CoAuSnSe$_3$ (Cmcm) was studied in r²SCAN, where its volume equals 21.7 Å³/atom.
Within r²SCAN+rVV10, CdI3 (C2) is found to have a volume of 41.0 Å³/atom.
Cs$_2$B$_2$ZrO$_6$ (R-3m) was studied in MACE-MPA-0 (machine-learned potential), where its volume equals 17.8 Å³/atom.
Within SevenNet-0 (machine-learned potential), In$_3$GaAs$_2$NSb (Cm) is found to have a volume of 26.1 Å³/atom.
TlCd$_2$InCl$_6$ (C2/c) was studied in r²SCAN+rVV10, where its volume equals 28.0 Å³/atom.
YReCo$_4$ (F-43m) was studied in r²SCAN, where its volume equals 13.8 Å³/atom.
Within r²SCANh, RbTi$_2$(PO$_4$)$_3$ (R-3c) is found to have a volume of 13.1 Å³/atom. When it is measured, the volume is 12.97 Å³/atom (295 K, diffraction).
Within rVV10, C$_4$H$_5$N$_3$Se$_5$ (P-1) (remark: doubtful: the cell isn't fully relaxed) is found to have a volume of 15.7 Å³/atom.
Within HSE06+D3, matlockite-type BiOCl is found to have a volume of 18.0 Å³/atom. Experimentally, BiOCl (P4/nmm) has a volume of 18.49 Å³/atom (293 K, diffraction).
Within HSE06, MnH₁₂TeO₉ (R3) (at 3 GPa) is found to have a volume of 8.7 Å³/atom.
Within r²SCAN, Sr$_2$Ca$_2$Pt$_3$ (R-3m) is found to have a volume of 25.9 Å³/atom.
Within HISS, Cu$_4$AlGaS$_6$ (Cm) is found to have a volume of 18.3 Å³/atom.
Within r²SCAN, La$_2$Zn$_3$Ga$_5$ (P-4m2) is found to have a volume of 19.7 Å³/atom.
BiSbSe$_2$Te (P2$_1$/m) (external pressure of 2 GPa) was studied in r²SCAN+rVV10, where its volume equals 28.6 Å³/atom.
Within r²SCAN, ZrNiSiP (P4/nmm) is found to have a volume of 14.7 Å³/atom.
Within Tersoff (force field), GeSi$_3$ (Cc) (ε_[100] = +1.5%, uniaxial) is found to have a volume of 19.1 Å³/atom.